DFT results

r²SCAN+D4 run on tetragonal antiperovskite Li2OHCl finished: density ρ = 1.94 g/cm^3, E_compound − E_competing phases = 7 meV per atom
r2SCAN run on Ga3Os (P4_2/mnm, no. 136) finished: volume = 17.8 A^3/atom
DD-r²SCANH with spin-orbit coupling run on Pb2BrCl3 (P2_1/m, no. 11) finished: calculated band gap = 4.50 eV
HSE06 run on YGeSbO6 (Cm, no. 8) finished: calculated band gap = 4.71 eV
r²SCAN with spin-orbit coupling, self-consistent run on AlIrNiFe2 (I4mm, no. 107) finished: self-consistent r2SCAN magnetocrystalline anisotropy constant K = 2.09 MJ/m³, MCA energy per magnetic atom calculated self-consistently with r²SCAN = 0.271 meV
PBEsol run on Ga2Au (Fm-3m, no. 225), [001] axis strained uniaxially by +2.4% finished: resistivity ρ at 300 K = 9.6 uOhm cm [observed: unstrained Ga2Au (Fm-3m): resistivity = 12.9 μΩ cm (293 K, quoted from Jan and Pearson)]
r2SCAN run on Ru2LaGe2 (I4/mmm, no. 139) finished: magnetic moment = 0.00 μB per atom
rev-vdW-DF2 run on TaSeBr2 (Cmcm, no. 63) finished: density ρ = 6.29 g/cm^3, E_compound − E_competing phases = 148 meV per atom, electronic DOS g(EF) = 0.37 per eV per atom